Computed values

When Ru3Si in P4/mmm, No. 123 is calculated with r2SCAN, the formation energy is -0.3 eV/atom.
When the (10-10) facet of CaPd4Ga2Al in R-3m, No. 166 (3.7 Å thick film) is calculated with HSEsol, the work function is 3.5 eV.
We ran HSE06 on HoBi(AsO4)2 in I-4m2, No. 119 and found that its density is 6.65 g/cm³ and its energy above competing phases is 15 meV/atom.
When C8H10N4O2 in P-1, No. 2 is calculated with r2SCAN+rVV10 shifted to the HSE06 gap, the refractive index at 589 nm (at 24° from b) is 1.53, the refractive index at 589 nm (at 27° from a) is 1.92 and the refractive index at 589 nm (at 45° from c) is 3.32.
When Mo3AlC2 MAX phase is calculated with PET-OMat-S (machine-learned potential), the shear modulus (Hill average) is 104.3 GPa, the Young's modulus (Hill average) is 268.5 GPa, the elastic constant C11 is 325.9 GPa, the elastic constant C12 is 116.2 GPa, the elastic constant C13 is 167.7 GPa and the elastic constant C33 is 346.0 GPa.
When Zn2SnSiN4 in I-4 is calculated with r2SCAN, the elastic constant (C11) is 254 GPa, the elastic constant (C12) is 136 GPa, the elastic constant (C13) is 147 GPa, the elastic constant (C33) is 257 GPa, the elastic constant (C44) is 132 GPa and the elastic constant (C66) is 124 GPa.
We ran r2SCAN+D3(BJ) on Mg2SiGePSb3 in P1, No. 1 (remark: doubtful) and found that its static dielectric constant is 13.
When the (10-13) facet of BaNi9P5 in P63/mmc, No. 194 (spin polarisation off) is calculated with r2SCAN, the surface energy is 1.4 J/m2.
When SnGeS4 in I-4 (+4.5% biaxial strain in the (100) plane, other dimensions held) is calculated with HSE06, the lowest optical phonon at the zone centre (negative if imaginary) is 74.44 cm⁻¹.
We ran HSE06 on a neutral Cl vacancy (V_Cl) in Rb2GeCl4Br2 in I4/mmm, No. 139 (36-atom cell, chemical potentials of the pure elements) (remark: doubtful: it includes the strain energy of another functional's geometry) and found that its formation energy is 1.7 eV.
We ran r2SCAN on BaLaMg17 in R3m and found that its field gradient Vzz (Ba) is -1.28 ×10²¹ V/m², its field gradient's asymmetry (Ba) is 0.00, its quadrupole coupling size (Ba) is 7.31 MHz, its highest NQR line (Ba) is 3.65 MHz, its field gradient Vzz (La) is -0.58 ×10²¹ V/m² and its field gradient's asymmetry (La) is 0.00.
When Cr5Pt in Cmmm is calculated with PBEsol (remark: doubtful), the lowest optical phonon at the zone centre (negative if imaginary) is 73.78 cm⁻¹.
We ran HSE06+SOC on Cu2ZrTeS2 in C2/m and found that its undoped conductivity over relaxation time (third, 300 K) is 1.6e-06 ×10¹⁸ per Ω m s, its undoped conductivity over relaxation time (third, 600 K) is 0.0022 ×10¹⁸ per Ω m s and its undoped conductivity over relaxation time (third, 900 K) is 0.028 ×10¹⁸ per Ω m s.
When InS in R-3m, No. 166 (+4.5% shear deformation between [11-20] and [0001]) is calculated with SevenNet-0+D3(BJ) (machine-learned potential), the lowest optical phonon at the zone centre (negative if imaginary) is 34.06 cm⁻¹.
When Sc6CrBi2 in P-62m is calculated with r2SCAN, the field gradient Vzz (Cr) is 3.41 ×10²¹ V/m², the field gradient's asymmetry (Cr) is 0.00, the quadrupole coupling size (Cr) is 12.4 MHz, the highest NQR line (Cr) is 6.18 MHz, the field gradient Vzz (Bi) is 3.88 ×10²¹ V/m² and the field gradient's asymmetry (Bi) is 0.00.
When C23H14N2 in P21, No. 4 is calculated with r2SCAN+rVV10, the nearest neighbours (C–H) is 1.08 Å, the nearest neighbours (C–N) is 1.33 Å and the nearest neighbours (C–C) is 1.36 Å.
We ran r2SCAN+rVV10 on KCeAgTe4 in Pmmn, No. 59 and found that its states at the Fermi level per eV per atom of its element (Ag 4d) is 0.17, its states at the Fermi level per eV per atom of its element (Ce 5d) is 0.034, its states at the Fermi level per eV per atom of its element (Ce 4f) is 0.54, its states at the Fermi level per eV per atom of its element (Te 5s) is 0.011 and its states at the Fermi level per eV per atom of its element (Te 5p) is 0.35.
We ran LDA on Nb4Mo3Pt in Pmmm, No. 47 (remark: doubtful: it includes the strain energy of another functional's geometry) and found that its formation energy is -0.2 eV/atom.
We ran r2SCAN on La2In5Ga in Amm2, No. 38 and found that its resistivity times mean free path along worst axis is 39.8 ×10⁻¹⁶ Ω m².
We ran HSE06 on Na2Ta2Se3S in P3m1, No. 156 and found that its volume is 19 Å³/atom.
When Laves phase U2Fe3Ge is calculated with r2SCAN, the site moments (U) is -1.77 μB and the site moments (Fe) is 2.33 μB. In the lab, it shows an ordered moment of 0.45 μB (hexagonal ternary Laves phase with Kagome lattice, single crystal, for U, magnetization versus field).
When MnCr6Al6 in Immm, No. 71 (using the MnCr6Ga6 cell parameters) is calculated with LDA (remark: doubtful), the magnetic moment is 0.3 μB/atom.
We ran r2SCAN on Pd7GaGe2 in I4/mmm, No. 139 (remark: metallic, and in good metals electrons carry most of the heat) and found that its bulk over shear modulus is 3.18, its longitudinal sound speed is 4.77 km/s, its transverse sound speed is 2.24 km/s, its mean sound speed is 2.53 km/s, its Debye temperature is 301 K and its minimum lattice thermal conductivity is 0.82 W/(m K).
We ran HSE06+SOC on the junction between Ga0.25Al0.75As and In0.625Al0.375As0.375P0.625 grown on GaAs(001) and found that its electron barrier from the first layer into the second is -0.071 eV, its hole barrier from the first layer into the second is -0.052 eV, its calculated first layer's gap is 1.961 eV and its calculated second layer's gap is 1.838 eV.